First-principles data

In4Se3S2 (C2/m, monoclinic) by DFT (PBEsol) → cell volume per atom 24.1 Å3/atom
Mg4Co8Al3Si (Pm-3m, cubic) by hybrid DFT (HSE06) (remark: doubtful) → electronic density of states near the Fermi level (within about 0.4 eV) 0.222 states/eV per atom
Mo2Ga2C (P6_3/mmc, hexagonal) by DFT (r2SCAN) → wavelength at the reflectance minimum 410 nm, reflectivity at the dip 50 %
Pt7Sn3 (C2/m, monoclinic) by DFT (r2SCAN) → CIELAB lightness 82, CIELAB a* 0.00, b* 4, CIELAB chroma C* 4
Im-3m Ta(110) grown on P6_3/mmc Dy(10-11) by r2SCAN+rVV10 → ideal work of separation 3.07 J m-2, minimum interfacial distance 3.00 angstrom, Φ(Ta) − Φ(Dy) 1.67 eV
AlSb (F-43m, cubic), +1% uniaxial strain along [110] by DFT (r2SCAN) → lowest optical phonon frequency at Γ (imaginary shown as negative) 312.6 1/cm, mean κ_lat (T = 300 K) 62.92 W/mK, mean phonon thermal conductivity κ_ph at 300 K, excluding phonon-isotope scattering 66.79 W/mK; vs experiment: unstrained AlSb (F-43m): thermal conductivity = 0.6 W/(cm K) (298 K, lattice part)
dmitryivanovite (CaAl2O4) by DFT (PBEsol) → ρ 3.02 g/cc, formation energy with respect to competing phases 42 meV/atom; vs experiment: density = 2.972 g/cm³ (298 K)
Ba4Sc3O10 (I4/mmm) by DFT (r2SCAN) (remark: the magnetic order is undecided) → maximum local moment m_max 0.34 μ_B, magnetisation μ_0M 0.13 T, absolute value of the spin polarization at E_F 100 %, FM stabilisation energy against the most favourable competing order 4 meV per magnetic atom
SiGe5O12 (Cm, monoclinic), at 4.5 GPa by evGW0@r2SCAN → calculated lowest direct band-gap energy E_dir 7.188 eV
cuprite (Cu2O), (111) facet by DFT (r2SCAN) → E_vac − E_VBM 4.96 eV; vs experiment: surface ionisation energy = 5.78 eV ((111) face, 90 K, 6 eV laser photoemission)
MoRu2 (P6_3/mmc, hexagonal) by WC → electronic density of states near the Fermi level (within about 0.2 eV) 0.942 states/eV per atom
LaBiCu2O2Te2 (P4mm) by DFT (r2SCAN) → m_n* parallel to the (001) plane 0.084 m_e, electron effective mass along the c axis 0.49 m_e